NbCs2Cl4F2 in I4/mmm, No. 139 was studied in HSE06, where its calculated minimum direct energy gap equals 2.57 eV.
Within HSE06, Ca2CuP2 in C2/m is found to have a calculated minimum direct energy gap of 0.46 eV, a calculated fundamental gap including spin–orbit effects of 0.12 eV and a calculated minimum vertical band gap in the presence of SOC of 0.47 eV.
Within HSE06, Hg2BrF3 in C2/m, No. 12 is found to have a calculated minimum direct energy gap of 2.60 eV, a calculated fundamental gap including spin–orbit effects of 2.37 eV and a calculated minimum vertical band gap in the presence of SOC of 2.52 eV.
AlInZnS4 in I-4, No. 82 was studied in HSE06, where its calculated minimum direct energy gap equals 3.29 eV.
When Nb3CuO8 (P21/c) is measured, the smallest direct gap is 1.45 eV (powder, optical absorption edge). Within r2SCANh, Nb3CuO8 in P21/c, No. 14 is found to have a calculated minimum direct energy gap of 1.62 eV.
Li5SbS4Cl2 in Amm2, No. 38 was studied in HSE06, where its calculated minimum direct energy gap equals 3.39 eV, its calculated fundamental gap including spin–orbit effects equals 3.31 eV and its calculated minimum vertical band gap in the presence of SOC equals 3.39 eV.
TbHICl in R3m was studied in HSE06 (remark: 4f levels left out), where its calculated minimum direct energy gap equals 4.40 eV, its calculated fundamental gap including spin–orbit effects equals 3.96 eV and its calculated minimum vertical band gap in the presence of SOC equals 4.07 eV.
CuAgB2Se4 in P2221, No. 17 was studied in HSE06, where its calculated minimum direct energy gap equals 2.44 eV.